A neutral Te vacancy in Hf3S5Te in P31m (54-atom cell, from the pure elements) was studied in PBEsol (remark: doubtful: it includes the strain energy of another functional's geometry), where its ΔE_f equals 2.70 eV.

Holes in Cs2TeO3 in P321 was studied in r2SCAN+SOC, where its peak relaxation-time-normalized power factor at 300 K equals 13 ×10¹⁰ W/(m K² s), its peak relaxation-time-normalized power factor at 600 K equals 15 ×10¹⁰ W/(m K² s) and its peak relaxation-time-normalized power factor at 900 K equals 13 ×10¹⁰ W/(m K² s).

Within r2SCAN+SOC, K2SeI6 in I4/m is found to have a valence-band spin splitting of 0.00 meV, a spin-splitting coefficient α_VB of 0.00 eV Å, a conduction band spin-splitting energy of 0.00 meV and a spin-splitting coefficient α_CB of 0.00 eV Å.

Within r2SCAN+rVV10 shifted to the HSE06 gap, Tl2ICl in R3m is found to have a n_o(589 nm) of 2.37 and a n_c(589 nm) of 2.52.

The (001) surface of Au8Rh in I4/mmm (6.1 Å film) was studied in r2SCAN, where its calculated band gap equals 0.00 eV.

The Ga 2p core level of Ga7ScN8 in Cm (reference: gallium, in space group 64) was studied in r2SCAN, where its binding energy relative to the valence band maximum equals 1115.37 eV, its core-level ΔE_b equals -1.03 eV, its initial-state component of the XPS chemical shift equals -2.46 eV and its screening contribution to ΔE_B equals 1.43 eV.

Within PET-OMat-S (machine-learned potential), C15 NbCr2 in Fd-3m is found to have a volume of 14.0 Å^3/atom. In the lab, it shows a volume of 14.13 Å³/atom (diffraction).

Within r2SCAN, the (100) surface of BaAu3Ge in P4/nmm (ending in BaAuGe over 2 Au) is found to have a vacuum work function of 2.99 eV.

Within r2SCAN+SOC, W2Ag2O7 in P-1 is found to have an intrinsic S(900 K) along the σ_max axis of -886 μV K⁻¹, an intrinsic S at T = 900 K along the principal axis with the second-largest σ of 282 μV K⁻¹ and a zero-doping Seebeck coefficient at 900 K in the third most conductive principal direction of -136 μV K⁻¹.

Within r2SCAN+U shifted to the HSE06 gap, SnCoLa2O6 in C2/m is found to have a refractive index n at 589 nm for polarisation normal to (100) of 2.09, a real part of the refractive index for E ∥ b at 589 nm of 2.10 and a n_c(589 nm) of 2.15.

Within PBE, AlB2-type CrB2 is found to have an enthalpy of formation of -0.35 eV/atom. Experimentally, CrB2 (P6/mmm) has a formation enthalpy of -0.434 eV/atom (hexagonal).

Ge2S3 in Pnma (at 600 K) was studied in r2SCAN+rVV10, where its size of cubic forces relative to harmonic forces in per cent for classical thermal motion equals 22, its four-phonon scattering as a percentage of all scattering of heat-carrying phonons equals 12 and its Wigner coherence term as a percentage of total κ_L equals 15.